| Compound | Symmetry | Functional | Result | expt. |
|---|---|---|---|---|
| tungsten sulfoselenide | P-6m2 | r2SCAN+rVV10 | hull distance 13 meV/atom; cohesive energy per atom 5.48 eV/atom; density ρ 8.44 g/cm3; formation energy per atom including spin-orbit coupling -0.728 eV/atom | - |
| Ba3AgUS6 | R-3c | r2SCAN+rVV10 | hull distance 0.0 meV/atom; cohesive energy per atom 5.07 eV/atom; density ρ 5.28 g/cm3; formation energy per atom including spin-orbit coupling -1.956 eV/atom | - |
| C15H9F5N2O3 | P-1 | r2SCAN+rVV10 | hull distance 400 meV/atom; cohesive energy per atom 5.08 eV/atom; density ρ 1.75 g/cm3 | - |
| C15H10N4O2 | P-1 | r2SCAN+rVV10 | hull distance 254 meV/atom; cohesive energy per atom 5.36 eV/atom; density ρ 1.54 g/cm3 | - |
| Cs2MgHf2Te6 | C2/m | r2SCAN+rVV10 | hull distance 23 meV/atom; cohesive energy per atom 4.00 eV/atom; density ρ 5.71 g/cm3; formation energy per atom including spin-orbit coupling -1.108 eV/atom | - |
| KMgCo2Cl8 | P-1 | r2SCAN+U+rVV10 | hull distance 101 meV/atom; density ρ 2.67 g/cm3 | - |
| K3Br2F | Pnma | r2SCAN+rVV10 | hull distance 46 meV/atom; cohesive energy per atom 3.36 eV/atom; density ρ 2.72 g/cm3 | - |
| A-lanthanum oxide | - | DFT (r2SCAN) | hull distance 0.0 meV/atom; cohesive energy per atom 6.96 eV/atom; density ρ 6.58 g/cm3 | cohesive energy 7.03 eV per atom (with the zero-point motion left in, extrapolated to 0 K, from enthalpies of formation and atomisation), density 6.51 g/cm³ (theoretical full density) |
| PdGa2Br4Cl4 | C2/m | r2SCAN+rVV10 | hull distance 1 meV/atom; cohesive energy per atom 2.96 eV/atom; density ρ 3.77 g/cm3 | - |
| KMnInF6 | P-31c | r2SCAN+U | hull distance 25 meV/atom; density ρ 3.50 g/cm3 | - |
| Ac2Mn2S5 | C2/m | DFT (r2SCAN) | hull distance 9 meV/atom; cohesive energy per atom 5.04 eV/atom; density ρ 5.71 g/cm3; formation energy per atom including spin-orbit coupling -1.894 eV/atom | - |
| TlPb2BrF4 | P4/mmm | DFT (r2SCAN) | hull distance 48 meV/atom; cohesive energy per atom 3.68 eV/atom; density ρ 7.46 g/cm3; formation energy per atom including spin-orbit coupling -2.002 eV/atom | - |